First-principles data

DFT (r2SCAN) predicts that CaYGa4 (P6/mmm) has an imaginary part of the interband dielectric function at 0.5 eV of 26, an imaginary part of the interband dielectric function at 0.75 eV of 18, an imaginary part of the interband dielectric function at 1 eV of 16, an imaginary part of the interband dielectric function at 1.25 eV of 19, an imaginary part of the interband dielectric function at 1.5 eV of 21 and an imaginary part of the interband dielectric function at 2 eV of 17.
hybrid DFT (HSE06) predicts that LaSbO4 (I41/a) has a lattice parameter along the a axis of 5.416 angstrom, a lattice constant c of 11.70 angstrom, a density ρ of 6.284 g/cm3 and an avg. NN distance rNN of 1.990 angstrom.
r2SCAN+rVV10 gives CuPd (110) on a NbB (111) (CrB type) substrate a work of separation W_sep of 3.97 J/m2, an adhesion energy Wad (capped at twice the metal's surface energy) of 3.90 J/m2, a Young–Dupré contact angle of 0 degrees and an interfacial separation of 1.80 angstrom.
DFT (r2SCAN) predicts that monoclinic La₂PN (P2/c, monoclinic) (300 K) has a κph ∥ a of 2.7 W/mK, a lattice thermal conductivity κl in the b direction of 2.6 W/mK and a lattice thermal conductivity κl in the c direction of 4.5 W/mK.
DFT (r2SCAN) predicts that rhombohedral CrTi₂NbN₄ (R3m, rhombohedral) (same cell size and shape as CrV₂NbN₄) has a magnetic moment per atom of 0.27 Bohr magnetons per atom.
DFT (r2SCAN) gives orthorhombic V₆Mo₅Ru (Immm, orthorhombic) an imaginary part of the interband dielectric function at 0.5 eV of 68, an imaginary part of the interband dielectric function at 0.75 eV of 44, an imaginary part of the interband dielectric function at 1 eV of 40, an imaginary part of the interband dielectric function at 1.25 eV of 37, an imaginary part of the interband dielectric function at 1.5 eV of 32 and an imaginary part of the interband dielectric function at 2 eV of 31.
DFT (r2SCAN) gives monoclinic FeNb₂Se₄ (C2/m, monoclinic) a formation enthalpy of -0.83 eV atom⁻¹.
DFT (r2SCAN) predicts that tetragonal Sr₄ZrTi₃O₁₂ (P4/mmm, tetragonal) has an electron effective mass in the ab plane of 0.47 m_0.
DFT (r2SCAN) gives cubic Fe₂VSn (Fm3̄m, cubic) an average Fe vibrational frequency ωav of 203 cm⁻¹, an average V vibrational frequency ωav of 201 cm⁻¹ and an average Sn vibrational frequency ωav of 160 cm⁻¹.
r2SCAN+rVV10 gives the (101̄3) surface of trigonal LaAl₂Ge₂ (P3̄m1, trigonal) a surface energy of 0.94 J/m2.
hybrid DFT (HSE06) gives the (1 1 0) surface of cubic RuRhAl₂ (Fm3̄m, cubic) (6.3 Å thick film) (remark: doubtful: it includes the strain energy of another functional's geometry) a surface energy of 2.51 J/m2.
DFT (r2SCAN) predicts that monoclinic Ca₈NiIn₂ (C2/m, monoclinic) has a 3d-projected local density of states at the Fermi level per eV per calcium atom of 0.49, a 3d-projected local density of states at the Fermi level per eV per nickel atom of 0.25, a 5s-projected local density of states at the Fermi level per eV per indium atom of 0.015 and a 5p-projected local density of states at the Fermi level per eV per indium atom of 0.62.
r2SCAN+rVV10 shifted to the HSE06 gap gives Na2Ir(OH)6 (P-1) a calculated optical absorption onset relative to Eg of 0.11 eV, a direct absorption edge (α = 10 μm⁻¹) of 4.42 eV, an absorption coefficient at 589 nm from direct transitions of 1.0 per μm and an ideal solar conversion efficiency of a 0.5 micron thick PV cell without phonon-assisted absorption of 11.7 %.
DFT (r2SCAN) predicts that orthorhombic PdSnSe₂ (Pmn2₁, orthorhombic) has a mean interband ε″ (800–2500 nm) of 22.
r2SCAN with HSE06 band edges predicts that an aluminum-on-titanium substitution (Al(Ti)) in monoclinic Lu₂Ti₄O₁₁ (C2/c, monoclinic) (on the 8f position with (x, y, z) = (0.03, 0.48, 0.4)) (remark: further charges may be stable) has an E(+2/0) - E_VBM of 0.76 eV, an E_CBM - E(+2/0) of 4.05 eV, an E(0/-1) - E_VBM of 1.13 eV and an E_CBM - E(0/-1) of 3.67 eV.
r2SCAN with HSE06 band edges gives hydrogen at an interstitial site (Hᵢ) in double perovskite Ba₂ScSbO₆ (remark: further charges may be stable) an E(+1/-1) - E_VBM of 4.18 eV and an E_CBM - E(+1/-1) of 1.16 eV.
DFT (PBEsol) predicts that trigonal GaAl₃As₂P₂ (P3m1, trigonal) has a formation enthalpy of -0.46 eV atom⁻¹.
DFT (r2SCAN) predicts that tetragonal BaAgGaSn₂ (I4̄m2, tetragonal) has an ε1 at 633 nm of 3.1 and an Im(ε) at 633 nm of 25.
DFT (r2SCAN) predicts that tetragonal EuMg₂Si₂ (I4/mmm, tetragonal) has a magnetisation μ0M of 0.78 T and an electron spin polarisation at εF of 57 %.
r2SCAN+rVV10 gives monoclinic Cr₃MoSe₈ (Pm, monoclinic) (300 K) a median phonon mean free path for heat conduction of 96 nm, a v_median of heat-carrying phonons of 2.6 km/s and a median relaxation time τ of the heat carriers of 29 ps.
DFT (r2SCAN) predicts that orthorhombic Ca₂YZn₄Ge₄ (Immm, orthorhombic) has a formation enthalpy of -0.54 eV atom⁻¹.
DFT (r2SCAN) gives monoclinic La₂Cu₂Zn (C2/c, monoclinic) a formation enthalpy of -0.20 eV atom⁻¹.
r2SCAN+rVV10 with HSE06 band edges gives a vacant selenium site (Va(Se)) in monoclinic BaB₂Se₄ (Cc, monoclinic) (on the 4a site, fractional coordinates 0.1, 0.22, 0.53) a no. of unpaired e⁻ (charge +2) of 0.00, a no. of unpaired e⁻ (charge +1) of 1 and a no. of unpaired e⁻ (charge 0) of 0.00.
PET-OMAD-S+D3(BJ) (machine-learned potential) predicts that rhombohedral carbon dioxide (R3̄c, rhombohedral) (P = 3 GPa) has an atomic volume of 11.7 A^3/atom. In experiments on CO2 (Pa-3) at ambient pressure, the volume is 14.82 Å³/atom (150 K, diffraction).